Calculated properties

Within MS-PBEl, YPd (#63) is found to have a mean atomic volume of 22.6 Å³/atom.
Within DFT (r2SCAN), NiInGe (#129) is found to have a mean atomic volume of 17.3 Å³/atom.
Within PET-OMat-S (machine-learned potential), SiPd2 (#139) is found to have a mean atomic volume of 14.4 Å³/atom. As measured, SiPd2 (P-62m) has a volume of 13.94 Å³/atom (diffraction).
Within DFT (PBEsol), La6Sb2BiAs3 (#5) is found to have a mean atomic volume of 31.2 Å³/atom.
La2TiNbGe2 (P-4m2) (+2% biaxial strain in the (001) plane) was studied in MACE-MPA-0 (machine-learned potential), where its mean atomic volume equals 23.6 Å³/atom.
Within DFT (PBEsol), InGaSbAlAs4 (#82) is found to have a mean atomic volume of 26.7 Å³/atom.
Cs2Te5 (Cmcm) was studied in r2SCAN+rVV10, where its mean atomic volume equals 41.7 Å³/atom.
Within r2SCAN+rVV10, IrBr2F2 (#65) is found to have a mean atomic volume of 17.8 Å³/atom.